First-principles data

Task: estimate the r2SCAN result for Y2O3 (space group R-3c) (at 300 K).
Answer: lattice thermal conductivity within one 100 nm grain (a) 7.3 W/(m K), lattice thermal conductivity within one 100 nm grain (b) 7.3 W/(m K) and lattice thermal conductivity within one 100 nm grain (c) 6.5 W/(m K)

Q: What does r²SCAN+rVV10 with HSE06 band edges give for Pm-3m Ca3BiN(110) on Fm-3m K2Te(110)?
A: The valence offset (film less substrate) is 2.77 eV and the conduction offset (film less substrate) is 0.70 eV.

Task: estimate the r2SCAN result for trigonal Sr₃Al₂ZrO₉ (space group P3̄m1).
Answer: magnetic moment 0.13 μB per atom

Q: What does WC give for tetragonal ZrCrAu₈ (space group P4/m) (remark: doubtful)?
A: The spin polarisation near the Fermi level is 40.55 %.

Task: estimate the r²SCAN+rVV10 result for CsNaPaCl6 (space group P-31c).
Answer: site moments (Pa) 0.93 μB

Q: What does r²SCAN+rVV10 give for triclinic C₉H₇CrNO₃ (space group P1̄)?
A: The field gradient Vzz (N) is -8.55 ×10²¹ V/m², the field gradient's asymmetry (N) is 0.26, the quadrupole coupling size (N) is 4.22 MHz, the highest NQR line (N) is 3.44 MHz, the field gradient Vzz (Cr) is 3.66 ×10²¹ V/m² and the field gradient's asymmetry (Cr) is 0.16.

Q: What does r²SCAN+rVV10 give for Y5Ge2Sb2 (space group Cmce)?
A: The magnetic moment is 0.00 μB per atom.

Q: What does r²SCAN+rVV10 give for cubic Cs₂CdGeCl₆ (space group Fm3̄m)?
A: The electron density of states mass is 0.80 m_e, the effective density of conduction states at 300 K is 1.8e+19 per cm³, the distance to the next conduction band is 2.52 eV, the hole mass is 0.64 m_e, the hole density of states mass is 2.2 m_e and the effective density of valence states at 300 K is 8e+19 per cm³.

Q: What does r2SCAN give for Pb at the Cu position in delafossite copper aluminum dioxide (space group R3̄m) (6.25% Pb doping)?
A: The lattice constant a is 2.849 Å, the lattice constant c is 17.20 Å, the mean distance from the doped site to its 2 nearest neighbours is 2.234 Å and the change in volume per atom is 1.794 %.

Q: What does r2SCAN give for ZrFe2Al5 (space group Cmme)?
A: The states at the Fermi level per eV per atom of its element (Zr 4d) is 0.73, the states at the Fermi level per eV per atom of its element (Fe 3d) is 1.07 and the states at the Fermi level per eV per atom of its element (Al 3p) is 0.14.

Q: What does PBEsol give for Mg2Be2Zn3S7 (space group Cm)?
A: The volume is 18.5 Å³ per atom.

Task: estimate the r2SCAN result for Y4CoZn (space group C2/c).
Answer: quadrupole coupling size (Zn) 9.81 MHz and highest NQR line (Zn) 2.69 MHz

Task: estimate the HSE06+SOC result for hole transport in orthorhombic Ba₂YGaTe₅ (space group Cmc2₁).
Answer: Seebeck coefficient at 600 K (doping 1e+18 per cm³) 538 μV/K, Seebeck coefficient at 600 K (doping 1e+19 per cm³) 344 μV/K, Seebeck coefficient at 600 K (doping 1e+20 per cm³) 171 μV/K and Seebeck coefficient at 600 K (doping 1e+21 per cm³) 43 μV/K

Q: What does r2SCAN give for hexagonal YMn₆Si₆ (space group P6/mmm)?
A: The states at the Fermi level is 0.21 per eV per atom.

Q: What does r2SCAN give for RbCrOsO6 (space group P312)?
A: The nearest neighbours (Os–O) is 1.86 Å, the nearest neighbours (Cr–O) is 1.92 Å and the nearest neighbours (Rb–O) is 2.88 Å.

Task: estimate the LAK result for erlichmanite (osmium(IV) sulfide).
Answer: volume 15.4 Å³ per atom
Measurements on it find a volume of 14.79 Å³/atom (diffraction).